Calculated properties

## AgCrF3 in C2/c
r2SCAN+U results
energy change from FM to the most stable non-FM ordering: -9 meV per magnetic atom

## AuSe in C2/m
r2SCAN+D4 results
energy barrier for interlayer sliding: 4.88 meV/Å²
interlayer sliding barrier (at the harder gap if there are two): 4.88 meV/Å²

## beta-SeO2 in Pmc2_1
optB86b-vdW results
magnetic moment: 0.00 μB/atom

## β-tridymite SiO2, +1.5% shear strain between [1-100] and [11-20]
GGA-PBEsol results
remark: doubtful
harmonic mean of the directional hole effective masses: 1.461 m_e

## NaTaS3 in R3c
MACE-MPA-0+D3(BJ) (machine-learned potential) results
lowest zone-centre optic mode frequency (negative when imaginary): 46.84 1/cm

## LiMnP in P4/nmm
r2SCAN+rVV10 results
electron band mass: 0.83 m_e

## brucite MgH2O2 in P-3m1, +3% biaxial strain in the (0001) plane
LDA results
calculated energy band gap: 4.41 eV

## hexagonal ZnS
LDA results
harmonic mean of the directional hole effective masses: 0.411 m_e
measured: hole mass = 1.4 m_e (along c, top)

## InP, -0.75% biaxial strain in the (001) plane
GW (G₀W₀@LDA) results
calculated energy band gap: 1.25 eV
measured: unstrained InP (zincblende, F-43m): band gap = 1.34 eV (300 K, direct)

## TlSe-type KInS2 in I4/mcm
r²SCAN results
ρ: 3.54 g/cm3
energy above the lowest-energy combination of other phases: 25 meV/atom
cohesive energy: 3.43 eV/atom

## B2PN in Cm
GGA-PBEsol results
average volume per atom: 8.6 Å3/atom

## BaNiO3-type BaZrSe3
r2SCAN+D3 results
calculated energy band gap: 0.00 eV

## K2PtC2 in P-3m1
r2SCAN+rVV10 results
ρ: 4.25 g/cm3
cohesive energy: 4.82 eV/atom

## SrMg2N2 in P-3m1, +1.6% biaxial strain in the (0001) plane
HSE06+D3(BJ) results
calculated direct band gap: 2.826 eV

## RuPo2 in Pnnm
r2SCAN+rVV10 results
magnetic moment: 0.00 μB/atom

## AlSbO4 in Cmmm
r2SCAN, averaged at 300 K results
direction-averaged hole mass: 1.38 m_e

## Lu2Hf4O11 in Cm, no spin
r2SCANh results
average volume per atom: 11.8 Å3/atom

## La4GeC4 in I-42d
r²SCAN results
ρ: 6.16 g/cm3
energy above the lowest-energy combination of other phases: 39 meV/atom
density of states at the Fermi level: 0.68 per eV per atom

## NaAlMoO5 in C2/c
GGA-PBE results
calculated direct band gap: 2.01 eV

## rock-salt SrSe
PBEsol on HSE06 bands + spin-orbit coupling results
orientation-averaged electron mobility at 300 K: 53.02 cm² V⁻¹ s⁻¹

## Ca impurity in Al17Ga19N36
VASP (PBE+U) results
trap energy measured from the top of the valence band: 0.9893 eV
log10 hole capture coefficient: -6.69 cm³/s
luminescence energy E_lum: 2.75 eV
Cn,rad: 0.188 10⁻¹³ cm³/s

## NaSiB5 in P4mm
r2SCAN+rVV10 results
magnetic moment: 0.00 μB/atom

## Ga3As2Sb in Imm2, (010) surface, 6.2 Å film
GGA-PBEsol results
surface formation energy: 0.69 J m⁻²

## CsAgCdP4 in I-4m2
HSEsol results
formation energy: -0.17 eV/atom

## Li4Pt2SnSi in P-4m2
r²SCAN results
average volume per atom: 14.1 Å3/atom

## Fe2O(AsO4) in I41md
r²SCAN results
formation energy: -1.48 eV/atom

## CuAlAsI in R3m
HSE results
magnetic moment: 0.00 μB/atom

## CuIr in P-6m2
PET-OMAD-S (machine-learned potential) results
remark: without LO-TO splitting
highest Γ-point phonon frequency: 246 1/cm

## NaRh2GaAs in I4mm
r2SCAN+rVV10 results
ρ: 7.13 g/cm3
energy above the lowest-energy combination of other phases: 76 meV/atom
cohesive energy: 4.34 eV/atom
density of states at the Fermi level: 0.42 per eV per atom

## C15 Laves phase BaRh2
r²SCAN results
formation energy: -0.15 eV/atom

## InGaSSe in R3m, sheet, 3 layers
HSE06@PBE results
remark: doubtful
surface electron affinity (EA): 4.51 eV

## Na5AgTe3 in P3m1
GGA-PBEsol results
ρ: 3.76 g/cm3